Simulation summary

Q: What does r2SCAN give for AuSiP [R3m]?
A: The bulk modulus is 87 GPa.

Q: What does BEEF-vdW give for tin replacing platinum in L12-ordered CoPt3 (substituted fraction x = 1/24) (remark: doubtful: it includes the strain energy of another functional's geometry)?
A: The substitution energy is -0.61 eV.

Task: estimate the r²SCAN+rVV10 result for AgGaGeSe4 [I-4, No. 82].
Answer: bulk over shear modulus 2.21, longitudinal sound speed 3.37 km/s, transverse sound speed 1.79 km/s, mean sound speed 2.00 km/s, Debye temperature 202 K and minimum lattice thermal conductivity 0.45 W/(m K)

Task: estimate the r²SCAN+rVV10 shifted to the HSE06 gap result for KMgNpTe3 [P2_1/m, No. 11].
Answer: refractive index at 589 nm (at 16° from c) 2.53, refractive index at 589 nm (along b) 2.88 and refractive index at 589 nm (at 31° from a) 2.94

Q: What does r2SCAN give for Na3H2F [P-3m1]?
A: The nearest neighbours (Na–F) is 2.33 Å and the nearest neighbours (Na–H) is 2.37 Å.

Task: estimate the r2SCAN result for the (3-2-12) face of Re4Al3 [R-3, No. 148].
Answer: work function 4.59 eV

Task: estimate the DD-RSH-CAM with spin-orbit coupling result for ThOS [P4/nmm] (on the r2SCAN structure).
Answer: computed band gap 2.17 eV
In experiments on it, the optical gap is 2.22 eV (at an unstated temperature, by optical absorption, on a single crystal).

Task: estimate the r²SCAN + spin-orbit coupling result for PdGeS [Pca21] (remark: The undoped crystal's own electrons and holes change the coefficient by 10 μV/K or more up to 10¹⁸ per cm³ at 300 K, up to 10¹⁹ at 600 K and up to 10²⁰ at 900 K, and the second set's often at heavier doping and lower temperature too. Those values, of which some even have their sign reversed, hang on the gap, and on giving electrons and holes the same relaxation time. r2SCAN usually makes a gap too narrow. HSE06 gives these bands a gap of 0.46 eV).
Answer: undoped conductivity over relaxation time (a, 300 K) 0.020 ×10¹⁸ per Ω m s, undoped conductivity over relaxation time (a, 600 K) 0.71 ×10¹⁸ per Ω m s, undoped conductivity over relaxation time (a, 900 K) 2.9 ×10¹⁸ per Ω m s, undoped conductivity over relaxation time (b, 300 K) 0.016 ×10¹⁸ per Ω m s, undoped conductivity over relaxation time (b, 600 K) 0.59 ×10¹⁸ per Ω m s and undoped conductivity over relaxation time (b, 900 K) 2.6 ×10¹⁸ per Ω m s

Q: What does r²SCAN+rVV10 give for Sc4SnSbTe2 [P2/m, No. 10]?
A: The colour CIELAB (L*) is 69, the colour CIELAB (a*) is 0.00, the colour CIELAB (b*) is 2 and the colour CIELAB (C*) is 2.

Task: estimate the r2SCAN result for ZnN6 [C2, No. 5].
Answer: hole mass (harmonic mean over directions) 1.709 m_e and median energy of the optical transitions 6.212 eV

Task: estimate the r²SCAN+U shifted to the HSE06 gap result for α′-NaV2O5.
Answer: computed onset above band gap 0.00 eV, onset of direct absorption at 10 per μm 1.56 eV and direct absorption at 589 nm 0.00 per μm

Q: What does r2SCAN give for the (110) face of Ag2GaAlS4 [I-4, No. 82] (outermost layer S, subsurface AgAl, from the bulk band edges)?
A: The surface ionization energy is 6.25 eV.

Q: What does HSE06 give for the (100) face of ordered Hg0.125Cd0.875Te [F-43m, No. 216] (outermost layer a half layer of Cd, subsurface 4 Te, from the bulk band edges)?
A: The surface ionization energy is 5.45 eV.

Task: estimate the r²SCAN+rVV10 result for KLaMgBr6 [P-31c].
Answer: energy above hull 68 meV/atom, cohesive energy 3.74 eV/atom and density 3.62 g/cm³

Q: What does r2SCAN give for Ti2MoAu [P4/mmm, No. 123]?
A: The density of states within about 0.2 eV of the Fermi level is 0.768 states/eV per atom and the mean Fermi velocity is 3.658 10⁵ m/s.

Q: What does r2SCAN give for Y4Si2C [C2/m, No. 12]?
A: The elastic constant (C46) is 0.3 GPa.

Q: What does r²SCAN + spin-orbit coupling give for hole carriers in AuP [Imma, No. 74] (remark: The undoped crystal's own electrons and holes change the coefficient by 10 μV/K or more up to 10¹⁸ per cm³ at 600 K and up to 10¹⁹ at 900 K, and the second set's often at heavier doping and lower temperature too. Those values hang on the gap, and on giving electrons and holes the same relaxation time. r2SCAN usually makes a gap too narrow. HSE06 gives these bands a gap of 1.19 eV)?
A: The Seebeck coefficient at 600 K (doping 1e+18 per cm³) is 717 μV/K, the Seebeck coefficient at 600 K (doping 1e+19 per cm³) is 530 μV/K, the Seebeck coefficient at 600 K (doping 1e+20 per cm³) is 332 μV/K and the Seebeck coefficient at 600 K (doping 1e+21 per cm³) is 138 μV/K.

Task: estimate the r²SCAN with the coupling to phonons result for NbTcSi [P-62m, No. 189] (spin-orbit: if heavy).
Answer: Sommerfeld coefficient γ in r2SCAN, with any correction for spin-orbit coupling 11.79 mJ/(mol K²)

Task: estimate the r2SCAN result for Y2Ge3 [P4/mbm, No. 127].
Answer: mean Bader charge (Y) 1.61 e and mean Bader charge (Ge) -1.08 e

Task: estimate the r²SCAN with HSE06's shift result for a-Si0.93B0.07O0.296N1.113 (remark: a learned potential made the glass).
Answer: computed Tauc gap 4.733 eV and refractive index at 633 nm 1.927

Q: What does HSE06 + spin-orbit coupling give for electrons in Ge3SiO8 [P3221]?
A: The Seebeck coefficient at 300 K (doping 1e+18 per cm³) is -393 μV/K, the Seebeck coefficient at 300 K (doping 1e+19 per cm³) is -204 μV/K and the Seebeck coefficient at 300 K (doping 1e+20 per cm³) is -63 μV/K.

Q: What does PBEsol give for VCrMnGe [F-43m] (-1.2% uniaxial strain along [110]) (remark: doubtful)?
A: The orbital moment of the most magnetic element is 0.012 μB, the energy relative to the unstrained cell is 1.483 meV/atom and the uniaxial stress, positive in tension is -3.141 GPa.

Q: What does r²SCAN+U give for CrVO3 [R-3]?
A: The isochoric specific heat at 298 K is 0.599 J/(g K).

Q: What does r²SCAN+rVV10 give for La2SnBi4 [I4/mmm, No. 139]?
A: The permittivity at 633 nm (ε1) is -3.6 and the permittivity at 633 nm (ε2) is 16.

Q: What does r²SCAN+rVV10 give for defect chalcopyrite CdAl2Te4 [I-4, No. 82] (at 600 kelvin)?
A: The median free path (heat carriers) is 38 nm, the median speed (heat carriers) is 1.7 km/s and the median lifetime (heat carriers) is 19 ps.

Q: What does r²SCAN+rVV10 give for C5H12N2O [C2/c, No. 15]?
A: The quadrupole coupling size (N) is 5.33 MHz and the highest NQR line (N) is 4.04 MHz.

Q: What does MACE-MPA-0 (machine-learned potential) give for CdZn7 [Fm-3m]?
A: The volume is 16.0 Å³ per atom.

Q: What does PBEsol give for ScSbS [P4/nmm, No. 129]?
A: The bulk modulus is 82 GPa.

Q: What does r2SCAN give for La3Pd3Al8 [Immm, No. 71]?
A: The reflectance (450 nm) is 60 %, the reflectance (550 nm) is 58 %, the reflectance (633 nm) is 59 % and the reflectance (650 nm) is 59 %.

Task: estimate the HSE06 result for a sulfur antisite on the silicon site in GeSiS3 [P2_1/c, No. 14] (remark: further charges may be stable).
Answer: transition level above valence band (+2/0) 0.56 eV, transition level below conduction band (+2/0) 2.34 eV, transition level above valence band (0/-1) 1.14 eV, transition level below conduction band (0/-1) 1.76 eV, transition level above valence band (-1/-2) 1.45 eV and transition level below conduction band (-1/-2) 1.45 eV

Task: estimate the r2SCAN result for ScAu4Zn2Al [R-3m, No. 166].
Answer: mean Bader charge (Sc) 1.68 e, mean Bader charge (Au) -1.13 e, mean Bader charge (Zn) 0.47 e and mean Bader charge (Al) 1.91 e

Task: estimate the r²SCAN+rVV10 result for Ti(0001) on LaOBr(001) (matlockite structure) (remark: this method failed a lab check: a work of adhesion's change between two substrates).
Answer: work of separation 0.810 J/m², work of adhesion (at most twice the metal's surface energy) 0.809 J/m² and contact angle 132 degrees